Simulation summary

Compound & Space group & Theory & Melting point by a universal potential [K] & Heat of fusion by a universal potential [kJ/mol] & Change of volume on melting by a universal potential [%] & experiment \\
\hline
Hf₃B₄ & Immm, no. 71 & PET-MAD, by thermodynamic integration & 3057 & 387.8 & 12.4 & - \\
MoRu₇ & P6̄m2, no. 187 & PET-MAD, by thermodynamic integration & 2152 & 274.4 & 5.8 & - \\
Na2CaI4 & Cmmm & PET-MAD, by thermodynamic integration & 704 & 55.3 & 7.5 & - \\
Ca₅P₃ & P6₃/mcm, no. 193 & PET-OMat, by thermodynamic integration & 1498 & 100.8 & 10.4 & - \\
Pa₂Ni₉P & Pmmm, no. 47 & PET-OMat, by thermodynamic integration & 1142 & 169 & 2.5 & - \\
L12 HfAl₃ & - & PET-MAD, by thermodynamic integration & 1806 & 104.8 & 7.8 & HfAl3 (I4/mmm): melting point 1863 K (assessed phase diagram) \\
NbFeAl & Amm2, no. 38 & PET-OMat, by thermodynamic integration & 1405 & 65.7 & 4.2 & - \\
Sc5Ni2 & C2/c & PET-OMat, by thermodynamic integration & 937 & 61.6 & 0.1 & - \\
HgZnTe₂ & P4̄m2, no. 115 & PET-MAD, by thermodynamic integration & 902 & 69.6 & 3.6 & - \\
YB₄ & P4/mbm, no. 127 & PET-MAD, by thermodynamic integration & 2741 & 263.5 & 14.0 & melting point 3073 K \\
LaMg₆Ga₂ & P4/mmm, no. 123 & PET-MAD, by thermodynamic integration & 957 & 113.4 & 3.3 & - \\
Ti2Co3CuGa2 & P42/mcm & PET-OMat, by thermodynamic integration & 1296 & 188.8 & 7.4 & - \\